tetragonal KHgAs (P4/nmm) by r2SCAN → mean atomic volume 28 Å3/atom; vs experimental value: KHgAs (P63/mmc): volume = 29.24 Å³/atom (diffraction)
Rb3Mo7S14Cl3 (P1) by r2SCAN+rVV10 → mean atomic volume 22 Å3/atom
trigonal CaGaSiH (P3m1) by LDA → mean atomic volume 16 Å3/atom; vs experimental value: volume = 17.26 Å³/atom (diffraction)
rhombohedral RaPbBr4 (R-3m) by vdW-DF-cx → mean atomic volume 36 Å3/atom
tetragonal LiGaSnS4 (I-4) by r2SCAN+rVV10 → mean atomic volume 23 Å3/atom
orthorhombic NaAuTlAs (Ama2), ISPIN = 1 by r2SCAN+rVV10 → mean atomic volume 24 Å3/atom
NaCl-type CaSe by PET-OMat-S (machine-learned potential) → mean atomic volume 27 Å3/atom
hexagonal KNi3P2 (P63/mmc) by r2SCAN → mean atomic volume 16 Å3/atom
hcp Cd (P63/mmc) by r2SCAN (remark: doubtful: it relaxed to a cell whose proportions differ from the given one's by over 8%) → mean atomic volume 22 Å3/atom; vs experimental value: volume = 21.59 Å³/atom (diffraction)
Ti2Tc (I4/mmm) by PBEsol → mean atomic volume 15 Å3/atom
trigonal ScInGaN3 (P3m1), +2.25% (0001) biaxial strain by PET-MAD-S 1.6+D3(BJ) (machine-learned potential) → mean atomic volume 11 Å3/atom
A15 V3Sb (Pm-3n) by PBEsol → mean atomic volume 14 Å3/atom; vs experimental value: volume = 14.71 Å³/atom (diffraction)
hexagonal LaReH9 (P-6m2) by r2SCAN → mean atomic volume 8 Å3/atom
α-MoSi2 (I4/mmm) by PBE → mean atomic volume 14 Å3/atom; vs experimental value: volume = 13.42 Å³/atom (diffraction)
α-CrO(OH) (R3m) by r2SCAN+rVV10 → mean atomic volume 9 Å3/atom; vs experimental value: volume = 8.56 Å³/atom (300 K, diffraction)
hexagonal Mn3Ru3BAs2 (P-6) by r2SCAN → mean atomic volume 14 Å3/atom
trigonal Nb2Mo (P-3m1) by PBEsol → mean atomic volume 17 Å3/atom
BiMg2InO6 (R3) by r2SCAN → mean atomic volume 12 Å3/atom
NbFeSb (F-43m) by LDA → mean atomic volume 17 Å3/atom
NaLi3I4 (Pm-3m) by PBE+D3 → mean atomic volume 28 Å3/atom
Al by PBE → mean atomic volume 17 Å3/atom; vs experimental value: volume = 16.41 Å³/atom (diffraction)
rock-salt MgSe (Fm-3m) by r2SCAN+rVV10 → mean atomic volume 20 Å3/atom
rhombohedral LuTi3(BO3)4 (R32) by r2SCAN → mean atomic volume 10 Å3/atom
TiAl2Si (I-4m2) by r2SCAN → mean atomic volume 15 Å3/atom